First-principles data

r2SCAN gives PbCdOCl2 (space group P21/c) (at 300 K) a cubic forces at classical thermal displacements percent of harmonic of 22, a four phonon percent of heat carrying phonons scattering of 13 and a tunnelling percent of conductivity of 20. r²SCAN+rVV10 with HSE06 band edges gives an orthorhombic BaZnF₄(010)/tetragonal K₂PdCl₄(201) stack a valence offset (film less substrate) of -2.29 eV and a conduction offset (film less substrate) of 1.83 eV. r2SCAN predicts that tetragonal ScZrPt₆ (space group P4/mmm, #123) has an interband ε2 (3 eV) of 31 and an interband ε2 (5 eV) of 9.1. r²SCAN and r²SCAN+rVV10 predicts that wurtzite ZnTe (space group P63mc) (remark: signs depend on the cell's orientation) has a Pockels coefficient (r33) of -4.16 pm/V, a Pockels coefficient (r13) of 1.77 pm/V and a Pockels coefficient (r51) of 1.63 pm/V. r2SCAN predicts that beta-GaAlO₃ has an electronic permittivity by r2SCAN of 3.34. r2SCAN predicts that a monoclinic Co₄Al₁₃(110) slab (space group C2/m, #12) (spin-unpolarized) has a surface energy of 1.5 J/m2. r2SCAN predicts that pyrochlore La₂Zr₂O₇ has a bulk modulus of 170 GPa. As measured, La2Zr2O7 (Fd-3m) has a bulk modulus of 168 GPa (powder, synchrotron XRD in a diamond anvil cell). vdW-DF3-opt2 predicts that tetragonal MgBeGe₂P₄ (space group I4̄, #82) ((001)-plane biaxial strain: -2.4%) has an energy relative to the unstrained cell of 8.856 meV/atom and a mean in-plane stress, positive in tension of -3.082 GPa. r2SCAN predicts that the 119Sn Mössbauer resonance in cubic BaAg₄Sn (space group F4̄3m, #216) has an isomer shift against CaSnO3 or SnO2 (Sn) of 2.28 mm/s and a quadrupole splitting (Sn) of 0.00 mm/s. r2SCAN gives NaGdGeO4 (space group Pnma) a mean on site force constant (Na) of 57 N/m, a mean on site force constant (Gd) of 227 N/m, a mean on site force constant (Ge) of 586 N/m and a mean on site force constant (O) of 221 N/m. r²SCAN with HSE06 band edges gives S on Cl's site in BaSbO2Cl (space group Cmcm) a unpaired electrons (charge +1) of 0.00, a unpaired electrons (charge 0) of 1 and a unpaired electrons (charge -1) of 0.00. r²SCAN+rVV10 predicts that amorphous Hf93Al7 oxynitride with 31% N (remark: a learned potential made the glass; this method failed its lab check; its conductivities tend to be low) has a Allen-Feldman thermal conductivity (600 K) of 0.992 W/(m K). r²SCAN, against HSE06's band edges gives a sodium interstitial (Naᵢ) in tetragonal BaLaAlTiO₆ (space group P4₂/mmc, #131) a defect's donor level, below the conduction-band bottom of 0.64 eV and a defect's deepest level, from the nearer band edge of 0.64 eV. r²SCAN+rVV10 gives orthorhombic CaFeSi (space group Cmme, #67) an energy above hull of 63 meV/atom, a cohesive energy of 4.35 eV/atom and a density of 3.61 g/cm³. r2SCAN gives tetragonal TeSe₂ (space group P4₁2₁2, #92) (remark: doubtful) a static dielectric constant of 43. SevenNet-0 (machine-learned potential) gives KNaCu2C4 (space group P4/mmm) a volume of 21 Å³/atom.